Calculated properties

## L12 Ni3Sn, +1.6% uniaxial strain parallel to [001]
PET-OMAD-S (machine-learned potential) results
min. optical phonon freq. at Γ (imag. as negative): 141.7 cm^-1

## Si0.6Al0.4O1.1N0.47 on top of 4H-SiC
r2SCAN results
remark: a learned potential made the glass
insulator density: 2.56 g/cc
gate dielectric optical permittivity ε_opt: 2.73

## BaCa2Te3 [P-3m1], at 300 K
r2SCAN+rVV10 results
lattice heat conductivity: 4.2 W m-1 K-1
isotopically pure lattice thermal conductivity: 4.4 W m-1 K-1
phonon thermal conductivity for a grain size of 100 nm: 2.9 W m-1 K-1
lattice contribution to the thermal diffusivity: 3.7 mm²/s
isochoric heat capacity Cv: 1.14 MJ/(m³ K)
anharmonic phonon linewidth as a percentage of phonon frequency (weighted by heat capacity): 1.4

## La5Sn3Se (lanthanum tin selenide) [P6_3/mcm, hexagonal]
r2SCAN results
electric field gradient (EFG) V_zz at tin nuclei: 10.3 ×10²¹ V/m²
EFG asymmetry parameter η at the Sn site: 0.05
electric field gradient (EFG) V_zz at selenium nuclei: -2.48 ×10²¹ V/m²
EFG asymmetry parameter η at the Se site: 0.00

## BiPdO3 [P21/m]
r2SCAN results
bulk modulus B: 137 GPa

## Pt2CuAl intermetallic [P4/mmm, tetragonal]
PBEsol + spin-orbit coupling results
resistivity at room temperature with current parallel to a: 15 μΩ·cm
c-axis resistivity at room temperature: 11 μΩ·cm

## Ac2Ni2Br (actinium nickel bromide) [R-3m, rhombohedral]
r2SCAN+rVV10 results
Ac 6d orbital occupancy per atom: 2.2
Ac 6d-band center vs. E_F (occupied states): -2.49 eV
Ac 5f orbital occupancy per atom: 0.4
Ac 5f-band center vs. E_F (occupied states): -2.63 eV
Ni 3d orbital occupancy per atom: 8.8
Ni 3d-band center vs. E_F (occupied states): -1.94 eV

## LaRhPdP2 (lanthanum rhodium palladium phosphide) [P4/nmm, tetragonal]
r2SCAN results
bulk modulus B: 146 GPa

## Al2CS [I-42d, tetragonal], wavelength: 355, thickness: 2000, diameter: 80, bias: 5, gap: HSE06, bands: semilocal
AMSET (on r2SCAN's bands) results
photodiode electron mobility μ_n: 393.1 cm²/(V s)
mobility μ_p of holes in the photodiode material: 65.8 cm²/(V s)

## Al4Sb2O9 [Pbam, orthorhombic]
r2SCAN results
Pugh ratio (K/G): 1.55
speed of longitudinal sound waves: 7.04 km s⁻¹
sound velocity v_T (shear mode): 4.15 km s⁻¹
mean sound velocity v_m: 4.60 km s⁻¹
Debye temperature (Θ_D): 603 K
minimum lattice thermal conductivity κ_min: 1.7 W m-1 K-1

## RbAg2SbCl6 [R3, rhombohedral]
r2SCAN+rVV10 results
d_NN(Sb–Cl): 2.58 Å
d_NN(Ag–Cl): 2.61 Å
d_NN(Rb–Cl): 3.19 Å

## rutile germania, +2% strain along [110], no Poisson relaxation
LDA results
ε(0): 14.4
experimental value: unstrained GeO2 (P42/mnm): static permittivity 14.5 (single crystal, in the basal plane, infrared reflectance)

## Mg3Hf2ZrN6 (magnesium hafnium zirconium nitride) [C2/m, monoclinic], CB electrons
HSE06 + spin-orbit coupling results
(PF/τ)_max (300 K): 11 ×10¹⁰ W/(m K² s)
(PF/τ)_max (600 K): 30 ×10¹⁰ W/(m K² s)
(PF/τ)_max (900 K): 53 ×10¹⁰ W/(m K² s)

## Pu3Al intermetallic [P4mm, tetragonal], +3.6% equibiaxial strain in (001)
PBEsol results
strain perpendicular to the (001) plane: -6.152 %

## C9H17CoN6 [P-1, triclinic]
r2SCAN+rVV10 shifted to the HSE06 gap results
energy at which direct absorption first reaches 1 per micrometre: 5.84 eV
theoretical offset of the absorption onset above the band gap: 0.11 eV
energy at which direct absorption first reaches 10 per micrometre: 6.81 eV
linear absorption coefficient (direct transitions, 589 nm): 0.00 per μm
theoretical maximum power conversion efficiency of a 0.5 μm thick solar cell from direct absorption: 0.0 %

## Cu2CdSiSe2S2 [C2, monoclinic], N replacing Se, in the growth limit that most favours this defect
r2SCAN with HSE06 band edges results
remark: further charges may be stable
defect formation energy at mid-gap: 2.75 eV

## CaRhIrGe2 (calcium rhodium iridium germanide) [I-4m2, tetragonal]
r2SCAN results
electric field gradient (EFG) V_zz at calcium nuclei: -2.20 ×10²¹ V/m²
EFG asymmetry parameter η at the Ca site: 0.00
Ca quadrupolar coupling constant C_Q (absolute value): 2.17 MHz
maximum calcium nuclear quadrupole resonance (NQR) frequency: 0.465 MHz
EFG asymmetry parameter η at the Rh site: 0.00

## La2PdPt3Zn4 [P-4m2]
r2SCAN results
theoretical energy gap including spin-orbit interaction: 0.00 eV

## aluminum monoxycarbide [P-4m2, tetragonal]
r2SCAN results
average Bader charge of Al: 2.43 e
average Bader charge of C: -3.05 e
average Bader charge of O: -1.81 e

## (N2H6)(C2O2N8) [P-1, triclinic]
r2SCAN+rVV10 results
shear modulus: 16.1 GPa
E: 39.4 GPa
transverse contraction ratio: 0.23
theoretical density: 1.97 g/cc
incompressibility K: 19.3 GPa
elastic anisotropy (universal index): 4.0

## LaCu2Sn2 intermetallic [P4/nmm, tetragonal]
r2SCAN results
ħω_p (intraband, unscreened): 4.47 eV
lowest unscreened intraband plasma energy over electric-field directions: 3.61 eV
lowest bulk plasmon energy: 13.19 eV
negative of the ratio of the real to the imaginary part of the permittivity at 633 nm: 0.02
total solar absorptance of an opaque surface: 42 %
visible transmittance T_vis at a film thickness of 10 nm: 25 %

## Zr4SnC2Te [P-6m2, hexagonal]
r2SCAN results
absorption cross section per unit volume of a small sphere in water from 400 to 700 nm: 17 μm²/μm³
absorption cross section per unit volume of a small sphere in water from 700 to 1350 nm: 6.2 μm²/μm³

## MnCo4Ga3 intermetallic [R-3m, rhombohedral]
optB86b-vdW results
remark: doubtful: it includes the strain energy of another functional's geometry
formation energy from the elements: -0.27 eV atom⁻¹

## SrV2O5 [Pmmn], at 300 K
r2SCAN+U results
force from third-order IFCs as % of that from second-order IFCs at classical thermal displacements: 16
4ph percentage of the scattering rate of heat-carrying modes: 5
percentage contribution of tunneling to thermal conductivity: 4

## Sc3ZrN4 (scandium zirconium nitride) [Cmmm, orthorhombic]
r2SCAN results
phonon contribution to the Helmholtz free energy (T = 50 K): 70 meV/atom
phonon contribution to the Helmholtz free energy (T = 100 K): 69 meV/atom
phonon contribution to the Helmholtz free energy (T = 200 K): 64 meV/atom
phonon contribution to the Helmholtz free energy (T = 298 K): 52 meV/atom
phonon contribution to the Helmholtz free energy (T = 600 K): -22 meV/atom
phonon contribution to the Helmholtz free energy (T = 1000 K): -175 meV/atom

## YCuZn4 intermetallic [Pmma, orthorhombic]
r2SCAN results
cell volume per atom: 16.4 Å³/atom

## Pt9In2Sn intermetallic [P4/mmm, tetragonal]
r2SCAN results
density of states at the Fermi level: 0.65 per eV per atom

## Ag5SiTe6 [C2/m, monoclinic]
r2SCAN+rVV10 results
average Bader charge of Ag: 0.18 e
average Bader charge of Si: 0.64 e
average Bader charge of Te: -0.26 e

## C7H7Cl2NO2S [P-1, triclinic]
r2SCAN+rVV10 results
shear modulus: 5.5 GPa
E: 14.3 GPa
transverse contraction ratio: 0.31
theoretical density: 1.77 g/cc
incompressibility K: 12.1 GPa
elastic anisotropy (universal index): 2.1

## r-BN [R3m], +2% uniaxial strain along [11-20]
r2SCAN+rVV10 results
cell volume per atom: 8.9 Å³/atom
experimental value: unstrained BN (F-43m): volume 5.91 Å³/atom (diffraction)

## Mg4TiPt5 intermetallic [P4/mmm, tetragonal]
r2SCAN results
absorption cross section per unit volume of a small sphere in water from 400 to 700 nm: 19 μm²/μm³
absorption cross section per unit volume of a small sphere in water from 700 to 1350 nm: 3.8 μm²/μm³

## CsRbHfMoN4 [P2_13, cubic], (111) slab
r2SCAN results
remark: may be polar
E_surf: 1.09 J/m²